Calculated properties

formula & space group & case & method & remark & result & experimental value \\
\hline
Ti$_{3}$SSe$_{3}$Te$_{2}$ & P3m1, no. 156 & - & HSE06+D3(BJ) & - & computed band gap 0.0 eV & - \\
CoGeTeO$_{6}$ & P$\bar{3}$1c, no. 163 & evaluated at temperature T = 300 K & r²SCAN+U & - & lattice thermal conductivity within one 100 nm grain (a) 8.9 W/(m K); lattice thermal conductivity within one 100 nm grain (b) 8.9 W/(m K); lattice thermal conductivity within one 100 nm grain (c) 5.5 W/(m K) & - \\
Mg$_{2}$Sn$_{2}$SiO$_{8}$ & C2/m, no. 12 & - & PBEsol+D3(BJ) & - & formation energy -2.2 eV/atom & - \\
Ga$_{4}$AlAs$_{3}$N$_{2}$ & C2, no. 5 & at 4 GPa & HISS & - & computed smallest direct gap 2.067 eV & - \\
ordered Sn$_{0.25}$Ge$_{0.75}$S & Pm, no. 6 & evaluated at temperature T = 600 K & r²SCAN+rVV10 & - & median speed (heat carriers along the best direction) 1.7 km/s; median lifetime (heat carriers along the best direction) 3.8 ps & - \\
FrGdTe$_{2}$ & R$\bar{3}$m, no. 166 & - & r²SCAN+rVV10 & - & electron mass (in the ab plane) 0.49 m_e; electron mass (along c) 0.66 m_e & - \\
L21 Co$_{2}$FeSi & - & -3.6% strain along the [001] axis, no transverse cell relaxation & r2SCAN & - & density of states within about 0.2 eV of the Fermi level 0.235 states/eV per atom; mean Fermi velocity 7.174 10⁵ m/s; spin polarisation near the Fermi level 18.63 %; largest spin moment on one atom 3.094 μB; energy relative to the unstrained cell 16.61 meV/atom; uniaxial stress, positive in tension -13.90 GPa & unstrained Co2FeSi (L2_1 full Heusler, Fm-3m): ordered moment = 2.6 μB (for Fe, 300 K, XMCD at L2) \\
Bi$_{3}$Se$_{4}$(0001) contact on CaF$_{2}$(111) & - & - & r²SCAN+rVV10 with HSE06 band edges & this method failed a lab check: a barrier's change between two metals on one substrate & electron barrier 4.76 eV; hole barrier 4.73 eV & - \\